Q: What does DFT-r2SCAN give for ordered CoGeS0.5Te1.5 (R3m) (remark: without LO-TO splitting)?
A: The top zone-centre optical mode is 302 cm⁻¹.

Task: estimate the SevenNet-0 (machine-learned potential) result for CaCu2SiSe4 (I-42m) (on the lattice of CaCu2SiS4) (remark: without LO-TO splitting).
Answer: top zone-centre optical mode 456 cm⁻¹

Task: estimate the DFT-HSE06 result for CdNa2GeS4 (I-4) (remark: without LO-TO splitting).
Answer: top zone-centre optical mode 391 cm⁻¹

Q: What does MACE-MPA-0 (machine-learned potential) give for ordered Ag2Si0.5Ge0.5Se3 (Cm) (on the lattice of Ag4SiGeS6) (remark: without LO-TO splitting)?
A: The top zone-centre optical mode is 462 cm⁻¹.

Task: estimate the PET-MAD-S 1.6 (machine-learned potential) result for PdMgTe (F-43m) (remark: without LO-TO splitting).
Answer: top zone-centre optical mode 188 cm⁻¹

Task: estimate the DFT-r2SCAN result for w-BN (P63mc) (remark: without LO-TO splitting).
Answer: top zone-centre optical mode 1146 cm⁻¹
When BN (hexagonal, AA' stacking, P63/mmc) is measured, the highest zone-centre phonon is 1366 cm⁻¹ (Raman spectroscopy).

Q: What does DFT-r2SCAN give for BaEr2Si3O10 (P21/m) (remark: without LO-TO splitting)?
A: The top zone-centre optical mode is 1070 cm⁻¹.

Task: estimate the rVV10 result for Co2PdRu2Mn (P4mm) (remark: not the ground state; without LO-TO splitting).
Answer: top zone-centre optical mode 252 cm⁻¹